- monoclinic Sr$_{2}$CoO$_{3}$Cl (P2$_{1}$/m): r2SCAN+U V/N 15.7 A^3/atom [observed: Sr2CoO3Cl (P4/nmm): volume = 15.22 Å³/atom (diffraction)]
- tetragonal Mn$_{2}$PdF$_{6}$ (P4$_{2}$/mnm): r2SCAN+U volumetric mass density 4.54 g/cm³, energy above the lowest-energy combination of other phases 21 meV atom⁻¹
- rhombohedral AgP$_{2}$BiSe$_{6}$ (R$\bar{3}$), 2D form, thickness of 4 layers: PET-MAD-S 1.6+D3(BJ) (machine-learned potential) cleavage energy E$_{cl}$ 0.32 J/m^2
- cubic Na$_{2}$MnO$_{4}$ (Fd$\bar{3}$m): DFT (r2SCAN) V/N 12.2 A^3/atom
- FrCsTe (P-62m): r2SCAN+rVV10 enthalpy of formation -1.20 eV atom⁻¹
- cubic CdF$_{2}$, (001) biaxial strain, ε = +0.8%: DFT-PBEsol (remark: doubtful) lattice thermal conductivity in the c direction at 300 K 3.455 W/m·K [observed: unstrained CdF2 (Fm-3m): thermal conductivity = 4.3 W/(m K) (300 K)]
- orthorhombic VOClBr (Imm2), 2D form, layer count 1: vdW-DF-C09 cleavage energy E$_{cl}$ 0.41 J/m^2
- hexagonal BaCu$_{2}$Ga (P6$_{3}$/mmc): DFT-PBEsol Allen–Dynes logarithmic average frequency 7.9 meV, London penetration depth λ$_{L}$ in the clean limit 51 nm, ξ$_{0}$ (clean limit) 346 nm, superconducting gap variation over the Fermi surface 69 %, twice the first moment of the Eliashberg function α²F(ω) 65 meV²